First-principles data

Formula; Symmetry; Case; measured; Functional; Equilibrium volume at 300 K (SCPH, MLIP) [Å³ per atom]; S_vib (300 K, SCPH, MLIP) [J/(mol K)]
tetragonal LiAlSiO₄; I4̄; temperature: 300; "LiAlSiO4 (Pna21): volume 11.54 Å³/atom (diffraction); LiAlSiO4 (eucryptite): standard entropy 103.8 J/(mol K) (298.15 K)"; PET-MAD, anharmonic (SCPH), at 300 K, on a structure that the potential relaxed and DFT didn't; 11.74; 94.5
TiNiSi; F-43m; temperature: 300; TiNiSi (Pnma): volume 13.19 Å³/atom (diffraction); PET-OMAD, anharmonic (SCPH), at 300 K (on a structure that the potential relaxed and DFT didn't); 14.16; 65.4
hexagonal GeSi; P6₃mc; temperature: 300; -; PET-OMAD, anharmonic (SCPH), at 300 K, on a structure that the potential relaxed and DFT didn't; 21.34; 52.8
rhombohedral Ti₂TaO; R3̄m; temperature: 300; -; PET-OMAD, anharmonic (SCPH), at 300 K, on a structure that the potential relaxed and DFT didn't; 13.59; 100.4
orthorhombic MgZnNF; Imma; temperature: 300; -; PET-MAD, anharmonic (SCPH), at 300 K, on a structure that the potential relaxed and DFT didn't; 11.11; 85.6
tetragonal LaZnSbO; P4/nmm; temperature: 300; -; PET-MAD, anharmonic (SCPH), at 300 K, on a structure that the potential relaxed and DFT didn't; 21.68; 143.6